Q: What does DD-r2SCANH give for orthorhombic CsHO in No. 36 (biaxially strained by +3% in the (001) plane)?
A: The calculated band gap is 7.34 eV.

Q: What does HSE06 give for palmierite-type Ba₃P₂O₈ (applied [11̄00]–[112̄0] shear of +2.25%)?
A: The calculated band gap is 7.03 eV.

Task: estimate the LDA result for delafossite AlCuO₂ in No. 166 (biaxially strained by +3% in the (101̄0) plane).
Answer: calculated band gap 1.75 eV

Q: What does evGW0@PBEsol give for triclinic AlInAg₂Te₂Se₂ in No. 1?
A: The calculated band gap is 1.30 eV.

Task: estimate the r²SCAN result for monoclinic CoPSe in No. 14 (biaxially strained by +1.2% in the (100) plane).
Answer: calculated band gap 0.20 eV

Q: What does HSE06 give for ZnPt2In in Cmcm?
A: The calculated band gap is 0.00 eV.

Task: estimate the PBEsol+DMFT result for rhombohedral In₄Rh₂IrBa in No. 166 (biaxially strained by +4.5% in the (112̄0) plane).
Answer: calculated band gap 0.00 eV

Q: What does r²SCAN give for tetragonal GaCaBa in No. 129?
A: The calculated band gap is 0.00 eV.

Q: What does PBEsol give for orthorhombic VTe in No. 63 (+1.2% uniaxial strain parallel to [100])?
A: The calculated band gap is 0.00 eV.

Q: What does HSE06 give for Ca2Fe2Si5O14(OH) in P-1?
A: The calculated band gap is 1.56 eV.

Task: estimate the HSE06 result for tetragonal SnCaLi₂S₄ in No. 121.
Answer: calculated band gap 3.51 eV

Task: estimate the HISS+SOC result for monoclinic CuBOSe in No. 9 (at 3 GPa).
Answer: calculated band gap 2.91 eV

Q: What does r²SCAN give for triclinic CrDy₆Si₂S₁₄ in No. 1 (remark: 4f levels left out)?
A: The calculated band gap is 0.58 eV.

Task: estimate the B1WC result for tetragonal ZnMnS₂ in No. 115 (lattice parameters set to MnZnSe₂ values).
Answer: calculated band gap 2.83 eV

Task: estimate the HSE06 result for trigonal CoLi₂NaH₆ in No. 164.
Answer: calculated band gap 4.17 eV

Q: What does HSE06 give for triclinic LiCsN₂H₄S₂O₆ in No. 2?
A: The calculated band gap is 7.27 eV.

Q: What does HSE06 give for PbPa2O7 in R-3m?
A: The calculated band gap is 1.87 eV.

Task: estimate the HSE06 result for the (110) surface of In5AlAs3Sb3 in Amm2 (8.2 Å film).
Answer: calculated band gap 0.00 eV

Q: What does HSEsol give for hexagonal ZnCaOS in No. 186?
A: The calculated band gap is 3.99 eV.
When ZnCaOS (P63mc) is measured, the band gap is 4.27 eV (powder, diffuse reflectance).

Task: estimate the HSE06 result for monoclinic OsK₂Br₆(110) in No. 12 (11.7 Å thick layer).
Answer: calculated band gap 1.40 eV

Task: estimate the HSE06 result for monoclinic TaSrBa₂O₆ in No. 12.
Answer: calculated band gap 0.30 eV

Q: What does HSE06 give for orthorhombic TeF₆?
A: The calculated band gap is 7.16 eV.

Task: estimate the r²SCAN result for monoclinic Fe₂BaN₂ in No. 15.
Answer: calculated band gap 0.13 eV

Q: What does r2SCAN+U give for hexagonal Mo₂O₃ in No. 182?
A: The calculated band gap is 2.64 eV.